Computed values

Crystal & Symmetry & Case & Theory & Remark & Result & lab value \\
\hline
PdSeO$_{3}$ & C2/m, no. 12 & - & r²SCAN+rVV10 & - & formation enthalpy -0.70 eV/atom & - \\
C11H17N3O4S & P-1 & - & r²SCAN+rVV10 & - & theoretical smallest valence-to-conduction band separation at the same k-point 2.69 eV & - \\
CdInPS & R3m, no. 160 & at 300 K & r²SCAN+rVV10 & - & third-order force as a percentage of the second-order force for classical thermal displacements 20; percent of heat-carrying phonon scattering due to four-phonon processes 27; coherence contribution to lattice thermal conductivity in percent 0.00 & - \\
AsON & I2$_{1}$2$_{1}$2$_{1}$, no. 24 & - & an optimally tuned hybrid (PBE-based, with a spin-orbit correction) & - & theoretical difference between the minimum direct gap and the fundamental gap with the optimally tuned hybrid functional 0.83 eV & - \\
intermetallic ZrTi$_{2}$ & Cmcm, no. 63 & - & r²SCAN & - & mean Bader charge on zirconium atoms -0.02 e; mean Bader charge on titanium atoms 0.01 e & - \\
Bi$_{3}$PSe$_{3}$ & P2$_{1}$/m, no. 11 & - & r²SCAN+rVV10 & - & b-axis electron effective mass 0.20 m_0; electron effective mass m* along a direction tilted 8° from the reciprocal axis a* 0.34 m_0; m$_{e}$* (8° from [001]) 0.69 m_0 & - \\
strontium sulfide (SrS$_{3}$) & Aea2, no. 41 & Cl incorporated on the S sublattice, site 8b at 0.14 0.17 0.64 & r²SCAN+rVV10 with HSE06 band edges & further charges may be stable & PL FWHM (300 K, electron capture, initial charge 0) 0.40 eV & - \\
intermetallic Zr$_{3}$PdAu$_{2}$Al$_{3}$ & P-62m, no. 189 & - & r²SCAN & - & reflectivity at 450 nm 56 %; reflectivity at 550 nm 50 %; reflectivity at 633 nm 52 %; reflectivity at 650 nm 52 % & - \\
scandium gallium aluminum nitride (Sc$_{3}$GaAl$_{3}$N$_{7}$) & R3m, no. 160 & +2% uniaxial strain along [1-100] & GGA-PBEsol & - & theoretical minimum vertical band gap 1.791 eV & - \\
zirconium niobium carbide (ZrNbC$_{2}$) & R-3m, no. 166 & - & anisotropic Eliashberg theory in r²SCAN & - & r2SCAN superconducting critical temperature from the anisotropic Eliashberg equations 6.9 K & - \\
intermetallic La$_{6}$Mg$_{5}$Al & Cmmm, no. 65 & - & r²SCAN & - & elastic stiffness constant C$_{44}$ 37.8 GPa; elastic stiffness constant C$_{55}$ 37.1 GPa; elastic stiffness constant C$_{66}$ 9.7 GPa & - \\
lead indium chromium chloride (PbInCrCl$_{6}$) & P312, no. 149 & - & r²SCAN+U+rVV10 & - & average volume of lead atoms by Bader partitioning 24.8 Å3; average volume of indium atoms by Bader partitioning 30.5 Å3; average volume of chromium atoms by Bader partitioning 9.3 Å3; average volume of chlorine atoms by Bader partitioning 31.6 Å3 & - \\
Ba2MnScTe5 & Cmc21 & - & r²SCAN+rVV10 & - & phonon cutoff frequency 224 cm⁻¹; first moment of the normalized phonon density of states 103 cm⁻¹; Debye temp. (from avg. phonon frequency) 198 K; maximum phonon gap 26 cm⁻¹; zero-point energy (ZPE) 19.2 meV/atom; specific heat c$_{v}$ at 298 K 0.216 kJ/(kg K) & - \\
CaMgPt2Ga & I-4m2 & - & r²SCAN & - & number of electrons in occupied 5d states per Pt atom 9.3; Pt 5d-band center vs. E$_{F}$ (occupied states) -3.38 eV; number of electrons in occupied 4s states per Ga atom 1.5; Ga 4s-band center vs. E$_{F}$ (occupied states) -6.72 eV; number of electrons in occupied 4p states per Ga atom 2.6; Ga 4p-band center vs. E$_{F}$ (occupied states) -3.50 eV & - \\
intermetallic HfTiRuZn & I4/mmm, no. 139 & - & HSE & - & formation enthalpy -0.53 eV/atom & - \\
platinum gold telluride (Pt$_{3}$Au$_{3}$Te$_{8}$) & R-3m, no. 166 & - & r²SCAN+rVV10 & - & number of electrons in occupied 5p states per Te atom 4.2; Te 5p-band center vs. E$_{F}$ (occupied states) -3.95 eV & - \\
NiMn2Te4 & Fd-3m & - & r²SCAN & - & magnitude of the spin contribution to the nickel magnetic moment in the presence of SOC 0.83 μB; magnitude of the spin contribution to the manganese magnetic moment in the presence of SOC 3.92 μB; net spin magnetic moment including spin–orbit interaction 6.30 μB per formula unit & - \\
intermetallic Sc$_{3}$PtGa$_{2}$ & P4/mmm, no. 123 & - & r²SCAN & - & real relative permittivity (n² − k²) at 633 nm -4.0; absorptive part ε$_{2}$ of the complex permittivity for 633 nm light 21 & - \\
K$_{2}$B$_{4}$O$_{5}$(OH)$_{4}$ & Pbcn, no. 60 & - & r²SCAN & - & mean atomic volume 10.8 Å³/atom & volume = 10.72 Å³/atom (296 K, diffraction) \\
Dy$_{4}$Te$_{3}$S$_{4}$ & C2/m, no. 12 & - & HSE & 4f levels left out & theoretical band-gap energy 2.10 eV & - \\
BaVOF4 & Pca21 & - & r²SCAN+U & - & energy offset ΔE to the next same-spin valence band 0.00 eV; energy spacing ΔE between the α- and β-spin valence-band tops 2.02 eV & - \\
amorphous Zn55Sn30Ga15 oxide & - & - & r²SCAN+rVV10 & a learned potential made the glass; this method failed its lab check; its conductivities tend to be low & Allen-Feldman thermal conductivity at 600 K 0.888 W/mK & - \\
holmium nitride (HoN) & Fm-3m, no. 225 & - & GGA-PBE & - & mean atomic volume 14.5 Å³/atom & volume = 14.44 Å³/atom (diffraction) \\
Pd(100) grown on SrO(100) & - & - & r²SCAN+rVV10 & - & shortest interatomic distance across the interface 2.32 Å; interface dipole potential 2.71 eV & - \\
Al6Ge5 & R-3c & - & r²SCAN with spin–orbit coupling & The undoped crystal's own electrons and holes change the coefficient by 10 μV/K or more up to 10¹⁸ per cm³ at 600 K and up to 10¹⁹ at 900 K, and the second set's often at heavier doping and lower temperature too. Those values, of which some even have their sign reversed, hang on the gap, and on giving electrons and holes the same relaxation time. r2SCAN usually makes a gap too narrow. HSE06 gives these bands a gap of 0.78 eV & relaxation-time-normalized electrical conductivity of the undoped crystal at room temperature 2.1e-05 ×10¹⁸ per Ω m s; relaxation-time-normalized electrical conductivity of the undoped crystal at 600 K 0.028 ×10¹⁸ per Ω m s; relaxation-time-normalized electrical conductivity of the undoped crystal at 900 K 0.40 ×10¹⁸ per Ω m s & - \\
magnesium cadmium sulfide (MgCd$_{2}$S$_{3}$) & I-4m2, no. 119 & +1.5% uniaxial strain along [001] & PET-OMAD-S (machine-learned potential) & - & isotropic average of the lattice thermal conductivity tensor at room temperature 9.093 W/mK; lattice thermal conductivity perpendicular to the c axis at room temperature 9.711 W/mK; isotopically pure lattice thermal conductivity κ$_{pure}$ at room temperature, averaged over x, y and z 9.340 W/mK & - \\
strontium manganese rhodium oxide (Sr$_{2}$MnRhO$_{6}$) & I4/m, no. 87 & - & r²SCAN+U & - & ε″ (interband, 0.5 eV) 5.3; ε″ (interband, 0.75 eV) 7.5; ε″ (interband, 1 eV) 4.5; ε″ (interband, 1.25 eV) 5.0; ε″ (interband, 1.5 eV) 6.4; ε″ (interband, 2 eV) 6.6 & - \\
calcium copper antimonide (CaCuSb) & P6$_{3}$/mmc, no. 194 & - & GGA-PBEsol & - & mean atomic volume 22.6 Å³/atom & volume = 23.29 Å³/atom (diffraction) \\
intermetallic ZrCoPt$_{2}$ & P4/mmm, no. 123 & - & r²SCAN & - & largest local spin moment inside an integration sphere 1.64 μB & - \\
K$_{2}$LiBO$_{3}$ & C2, no. 5 & - & r²SCAN & - & phonon cutoff frequency 1335 cm⁻¹; maximum longitudinal phonon frequency at the Gamma point 1335 cm⁻¹; first moment of the normalized phonon density of states 415 cm⁻¹; Debye temp. (from avg. phonon frequency) 797 K; maximum phonon gap 250 cm⁻¹; zero-point energy (ZPE) 77.3 meV/atom & - \\
intermetallic Ca$_{3}$Ga$_{4}$Pb$_{2}$ & C2/m, no. 12 & - & PET-OMat-S (machine-learned potential) & - & shear modulus (VRH average) 20.43 GPa; Young's modulus E in the Hill approximation 51.98 GPa; Poisson's ratio (Voigt–Reuss–Hill average) 0.273; aggregate compressional wave velocity V$_{P}$ 3.351 km/s; v$_{t}$ (polycrystal) 1.874 km/s; θ$_{D}$^el 210.2 K & - \\
intermetallic TiVCrFe & P4mm, no. 99 & - & r²SCAN & - & density of states at the Fermi level 0.68 per eV per atom & - \\